Laboratory data

composition	unit cell volume (measured) [Å³]
SiO2 (high-quartz, P6222, 9 atoms per cell)	120
Cs3Fe2F9 (Cs3Fe2F9 type, P63/mmc, Z = 2)	516.7
CaIrO3 (Cmcm, 20 atoms per cell, 295 K, synchrotron powder X-ray diffraction)	226.4
PrClH2 (R-3m, hexagonal axes, Z = 6)	393.6
ZnO (wurtzite, P63mc, Z = 2, 298 K, time-of-flight neutron powder diffraction)	47.6
BaFe2As2 (I4/mmm, Z = 2, 293 K, diffraction)	204.3
Na2H4Pt (I4/mmm, Z = 2, diffraction)	188.9
CeS (Fm-3m, 8 atoms per cell, diffraction)	192.9
CdY2S4 (spinel, Fd-3m, Z = 8)	1403
PrGe2Rh2 (I4/mmm, 10 atoms per cell, diffraction)	179.5
TaNO (C2/m, Z = 8, diffraction)	324.2
HgBa2Ca2Cu3O8 (Hg-1223, P4/mmm, 16 atoms per cell, X-ray powder diffraction)	234.9
CuCo2S4 (spinel (H1_1), Fd-3m, Z = 8)	852
Fe (bcc, Im-3m, 2 atoms per cell, highest-temperature allotrope)	25.15
ErCuTe2ClO6 (P21/c, Z = 4, 293 K, diffraction)	722.5
Sm(OH)3 (hexagonal, P63/m, 14 atoms per cell)	128.2
Sr5Mo2N7 (P-1, Z = 2, diffraction)	490.8
KFeF3 (perovskite, Pm-3m, Z = 1, cubic or pseudocubic perovskite cell)	70.04
CsSiBiS4 (P21/c, 28 atoms per cell, 153 K, diffraction)	783.3
K5CuAs2 (P63/mmc, 16 atoms per cell, diffraction)	470
KGdO2 (α-NaFeO2 type, R-3m, hexagonal axes, 12 atoms per cell, X-ray powder diffraction)	198.7
BaZnC2N4 (Pbca, Z = 8, 293 K, diffraction)	978.9
C7H8ClCuN3O2 (P-1, 44 atoms per cell, 193 K, diffraction)	442
VAuS2 (P63/mmc, Z = 2, diffraction)	131.9
K2NiPbN6O12 (Fm-3, 88 atoms per cell, diffraction)	1183
CsCrAs2O7 (P21/c, Z = 4, 293 K, diffraction)	662.4
MgO (fcc, Fm-3m, 8 atoms per cell, 298 K)	74.72
TiC (Fm-3m, Z = 4, X-ray diffraction)	81.05
ZrAl3 (D0_23 type, I4/mmm, 16 atoms per cell)	278.9
LiGaS2 (Pna21, Z = 4, diffraction)	320.1
K3NaFeCl6 (R-3c, hexagonal axes, Z = 6, 293 K, diffraction)	1738
RbCl (Fm-3m, Z = 4, X-ray powder diffraction)	286.4